First-principles data

crystal & symmetry & case & theory & remark & result \\
\hline
thallium magnesium trichloride & Pnma, orthorhombic & - & a hybrid's calculation of manganese's light (HSE06 ΔSCF on r2SCAN+U's structure, scaled to measurement) & - & Mn²⁺ emission energy 2.114 eV \\
PbSnTeSe & P21/m & - & DFT (r2SCAN) & - & atomic volume 30.9 Å³/atom \\
Y$_2$SeH$_4$ & R-3m, rhombohedral & cell parameters taken from Y$_2$SH$_4$ & HSEsol & without LO-TO splitting & highest Γ-point phonon frequency 1308 cm^-1 \\
Ba$_2$SrCaCu & P4/mmm, tetragonal & - & DFT (r2SCAN) & - & unscreened plasma energy of the conduction electrons 2.42 eV; minimum principal-axis bare plasma energy ħω_p,min 2.36 eV; position of the lowest plasmon resonance 7.26 eV; −ε′/ε″ (633 nm) 1.2; opaque-surface solar absorptance α$_{sol}$ 38 %; VLT (10 nm film) 58 % \\